Simulation summary

* BaSrGeO4 in P2_12_12_1: r2SCAN + SOC r2SCAN band gap with spin-orbit coupling 4.84 eV
* Ca2LuSbO6 in R-3: DFT (r2SCAN) shortest Sb–O bond length 1.99 Å, shortest Lu–O bond length 2.19 Å, shortest Ca–O bond length 2.32 Å
* Y2MgZr3N6 in C2/m: DFT (r2SCAN) elastic stiffness C11 412 GPa, elastic stiffness C12 101 GPa, elastic stiffness C13 114 GPa, elastic stiffness C22 420 GPa, elastic stiffness C23 109 GPa, elastic stiffness C33 395 GPa
* Ti2Co2Au in P4/mbm: DFT (r2SCAN) CIE L* 79, a* 0.00, b* value -4, CIELAB chroma 4
* Sr2OsH6 in Fm-3m: DFT (r2SCAN) ρ_calc 5.58 g cm⁻³, energy above the convex hull of competing phases -191 meV/atom, cohesive energy (E_coh) 3.55 eV per atom
* lambda-MnO2: hybrid DFT (HSE06) calculated electronic band gap 3.12 eV [experimental value: MnO2 (phase not stated): band gap = 0.25 eV]
* MnZrSnO6 in P4_2nm: r2SCAN+U bulk elastic modulus 216 GPa
* Sr2Rh9B6 in P6/mmm: DFT (r2SCAN) intraband plasma frequency 4.31 eV, r.m.s. Fermi speed 6.75 ×10⁵ m/s, bulk resistivity × electron mean free path 18.5 ×10⁻¹⁶ Ω m², minimum plasma frequency 3.52 eV, max. plasma freq. 5.56 eV, best-axis ρλ 12.3 ×10⁻¹⁶ Ω m²
* Ni2Zn2Ge(11-20) in P-3m1: RPA, on RPBE's structures ΔE_ads of CO at the RPA level -1.25 eV
* Al2GeS in I-42d: DFT (r2SCAN) highest phonon frequency ω_max 428 cm⁻¹, highest LO phonon frequency at Γ 428 cm⁻¹, phonon band center 246 cm⁻¹, θ_D (from mean phonon frequency) 471 K, largest phonon DOS gap 28 cm⁻¹, zero-point energy 45.7 meV/atom
* Ca3TiTa3N8 in R-3m: DFT (r2SCAN) intraband plasma frequency 3.08 eV, r.m.s. Fermi speed 5.44 ×10⁵ m/s, bulk resistivity × electron mean free path 28.3 ×10⁻¹⁶ Ω m², minimum plasma frequency 2.85 eV, max. plasma freq. 3.19 eV, best-axis ρλ 27.1 ×10⁻¹⁶ Ω m²
* zinc-blende GaSb: DFT (r2SCAN) C33 85.9 GPa, C44 43.6 GPa, C66 43.6 GPa [experimental value: C44 = 43.2 GPa (cubic)]
* Cu2NiO4 in C2/c: r2SCAN+U Cu a-axis RMS displacement at 298 K 0.066 Å, root-mean-square displacement of copper atoms along b at 298 K 0.058 Å, 298 K rms displacement ⟨u_c²⟩^(1/2) of copper atoms 0.066 Å, Ni a-axis RMS displacement at 298 K 0.084 Å, root-mean-square displacement of nickel atoms along b at 298 K 0.079 Å, 298 K rms displacement ⟨u_c²⟩^(1/2) of nickel atoms 0.074 Å
* GaCrSe3 in Pnma: DFT (r2SCAN) bulk elastic modulus 36 GPa
* Sc2W2Si2C in C2/m: DFT (r2SCAN) average QTAIM atomic volume of Sc 11.1 Å^3, average QTAIM atomic volume of W 17.9 Å^3, average QTAIM atomic volume of Si 20.1 Å^3, average QTAIM atomic volume of C 14.0 Å^3
* Y2MgHf in P4/mmm: DFT (r2SCAN) shear modulus G 32.3 GPa, E 79.7 GPa, negative ratio of transverse to axial strain 0.23, ρ_calc 5.76 g cm⁻³, inverse volume compressibility 50.0 GPa, Ranganathan–Ostoja-Starzewski anisotropy index 1.3
* C16H10Br12 in P-1: r2SCAN+rVV10 average volume per atom 16.6 Å³/atom [experimental value: volume = 17.33 Å³/atom (298 K, diffraction)]
* MgCdTe2 in Pmc2_1, cobalt incorporated on the magnesium sublattice: r2SCAN+rVV10 with HSE06 band edges E(0/-1) - E_VBM 1.88 eV, E_CBM - E(0/-1) 0.54 eV
* AuPO4 in I-4: DFT (r2SCAN) shortest P–O bond length 1.55 Å, shortest Au–O bond length 1.99 Å
* C6Br4O6Ru2 in C2/m, at 4 GPa: evGW0@r2SCAN calculated electronic band gap 4.77 eV
* C11H17NO3 in P1, at 4 GPa: rVV10 longest O–neighbour distance in the first coordination sphere 1.449 Å, volumetric change -16.18 %
* Li4P2O8·4H2O in P2_1/c: DFT (r2SCAN) frequency of the most intense IR-active phonon 3581 cm⁻¹, IR intensity of the most intense mode 2028 km/mol, summed IR intensity ΣI_IR 15154 km/mol, maximum polar-mode LO frequency ω_LO 3710 cm⁻¹
* Ta3NbRu2 in Cmmm: DFT (r2SCAN) calculated E_gap with SO coupling 0.00 eV
* PtSnS4 in C2/m: r2SCAN+rVV10 one-dimensional rms displacement of Pt atoms at 0 K 0.028 Å, one-dimensional rms displacement of Sn atoms at 0 K 0.037 Å, one-dimensional rms displacement of S atoms at 0 K 0.047 Å
* Tc3Ru on amorphous Al2O3: r2SCAN with HSE06 band edges (remark: a learned potential made the glass; doubtful) p-type Schottky barrier 4.264 eV
* ScTa3Fe8 in R3m: DFT (r2SCAN) (remark: metallic, and in good metals electrons carry most of the heat) Pugh ratio (K/G) 1.76, longitudinal elastic wave velocity (v_l) 5.43 km/s, transverse acoustic velocity 3.08 km/s, Debye sound velocity v_D 3.43 km/s, Θ_D 427 K, minimum lattice thermal conductivity κ_min 1.1 W/m-K
* Mn2CoSn3 in Cmmm: DFT (r2SCAN) calculated E_gap with SO coupling 0.00 eV
* C14H10BrNO2 in P-1: r2SCAN+rVV10 m_e* 2.60 mₑ
* TiPt8 in I4/mmm, -3% uniaxial strain along [110], other dimensions held: PET-MAD-S 1.6 (machine-learned potential) total energy per atom referenced to zero strain 14.92 meV/atom, σ (uniaxial, tension positive) -10.71 GPa
* BiGeTe3 in P-31m, holes: r2SCAN + SOC (remark: The undoped crystal's own electrons and holes change the coefficient by 10 μV/K or more up to 10¹⁸ per cm³ at 300 K, up to 10¹⁹ at 600 K and up to 10²⁰ at 900 K, and the second set's often at heavier doping and lower temperature too. Those values, of which some even have their sign reversed, hang on the gap, and on giving electrons and holes the same relaxation time. r2SCAN usually makes a gap too narrow. HSE06 gives these bands a gap of 0.08 eV) Seebeck coefficient (1e+18 cm⁻³ doping, 600 K) -40 μV K⁻¹, Seebeck coefficient (1e+19 cm⁻³ doping, 600 K) 171 μV K⁻¹, Seebeck coefficient (1e+20 cm⁻³ doping, 600 K) 184 μV K⁻¹, Seebeck coefficient (1e+21 cm⁻³ doping, 600 K) 71 μV K⁻¹
* Sb2Te3 in Fdd2: DFT (r2SCAN) (remark: doubtful: it relaxed to a cell whose proportions differ from the given one's by over 8%) formation enthalpy -0.04 eV per atom [experimental value: Sb2Te3 (rhombohedral, R-3m): formation enthalpy = -56.5 kJ/mol (298 K)]
* LiScSn2O6 in R3: DFT (r2SCAN) (remark: without LO-TO splitting) highest phonon wavenumber at q = 0 (without LO–TO splitting) 702 cm⁻¹